- Y2In on c-BN(001): r2SCAN meta-GGA interfacial energy σ 1.25 J/m²
- GaZn<sub>2</sub>Te<sub>4</sub> (space group I-42m, tetragonal): r2SCAN+rVV10 L* value 54, CIELAB a* -7, b* -10, CIELAB chroma C* 13
- Ge<sub>3</sub>Si<sub>7</sub> (space group R3m, rhombohedral), +1.5% biaxial strain parallel to (0001): MACE-MPA-0 (machine-learned potential) (remark: without LO-TO splitting) top zone-centre optical mode 409 cm⁻¹; vs measured: Ge3Si7 (alloy, Fd-3m): highest zone-centre phonon 499 cm⁻¹ (film, Raman)
- Ta6Fe5Ru (space group Cmmm): r2SCAN meta-GGA number of 5d electrons per tantalum atom in filled states 4.0, occupied Ta 5d band centre relative to E<sub>F</sub> -2.86 eV, number of 3d electrons per iron atom in filled states 6.8, occupied Fe 3d band centre relative to E<sub>F</sub> -2.19 eV, number of 4d electrons per ruthenium atom in filled states 7.3, occupied Ru 4d band centre relative to E<sub>F</sub> -3.53 eV
- FeCo (110) (Pm-3m)/SrH<sub>2</sub> (100) (Pnma): r2SCAN+rVV10 with HSE06 band edges (remark: this method failed a lab check: a barrier's change between two metals on one substrate) Schottky barrier Φ<sub>n</sub> 1.20 eV, Schottky barrier Φ<sub>p</sub> 3.01 eV
- Sr<sub>5</sub>P<sub>3</sub>O<sub>12</sub>F (space group P6<sub>3</sub>/m, hexagonal), electrons: r2SCAN+SOC S at carrier concentration 1e+18 cm⁻³ and T = 300 K -402 uV/K, S at carrier concentration 1e+19 cm⁻³ and T = 300 K -211 uV/K, S at carrier concentration 1e+20 cm⁻³ and T = 300 K -66 uV/K
- AgSrGe<sub>3</sub> (space group I4mm, tetragonal), (100) slab, thickness t = 9.1 Å: MS-B86bl (remark: doubtful: it includes the strain energy of another functional's geometry) E<sub>surf</sub> 0.54 J/m²
- Pt<sub>2</sub>SnS<sub>2</sub>Se<sub>4</sub> (space group P3m1, trigonal), neutral Se vacancy defect (Vac<sub>Se</sub>) (site 4 of 4), 36-atom simulation cell: r2SCANh calculated largest E<sub>g</sub> near the Fermi energy 0.410 eV, calculated E<sub>gap</sub> (HOMO-LUMO) 0.410 eV
- NiCo<sub>3</sub>Si<sub>8</sub> (space group Pm-3m, cubic), neutral Co vacancy defect (Vac<sub>Co</sub>), cobalt chemical potential at its upper limit: r2SCAN meta-GGA formation energy before geometry optimization 2.66 eV, net moment change 0.0 Bohr magnetons
- Ga<sub>3</sub>Zn<sub>4</sub>CaSr<sub>2</sub> (space group P-4m2, tetragonal): r2SCAN meta-GGA optical dielectric constant (real part, 633 nm) -2.5, imaginary part of the dielectric function at 633 nm 22
- WCoB (space group Pnma): r2SCAN meta-GGA electric field gradient V<sub>zz</sub> at W -12.0 ×10²¹ V/m², W quadrupolar asymmetry parameter η<sub>Q</sub> 0.50, electric field gradient V<sub>zz</sub> at Co 2.53 ×10²¹ V/m², Co quadrupolar asymmetry parameter η<sub>Q</sub> 0.48, size of the Co NMR quadrupolar coupling C<sub>Q</sub> 25.7 MHz, highest ν<sub>NQR</sub>(Co) 5.38 MHz
- cubic Mg<sub>2</sub>Si, uniaxial strain ∥ [001]: +1.2%: HSE06 hybrid DFT lowest ω<sub>opt</sub>(Γ) (< 0 if imaginary) 252.8 cm⁻¹
- La<sub>2</sub>C<sub>3</sub>N<sub>6</sub> (space group C2/m, monoclinic): r2SCAN shifted to the HSE06 gap static index of refraction (electronic only) 2.06, optical permittivity ε<sub>opt</sub> 4.23, refractive index at a wavelength of 589 nm 2.13, optical anisotropy Δn in the long-wavelength limit 0.710, Δn at 589 nm 0.796, Abbe number V<sub>d</sub> 21
- InNaSTe (space group Cc, monoclinic), in the unit cell of NaGaSTe: r2SCAN meta-GGA ε(0) 8.8
- FeZrSc<sub>3</sub> (space group Pnma, orthorhombic): r2SCAN meta-GGA magnetization M 0.00 μB/atom
- AuRhF5 (space group C2/c): r2SCAN meta-GGA absolute local spin moment on Au including SOC 0.49 Bohr magnetons, total spin magnetization with SOC 0.95 μB per formula unit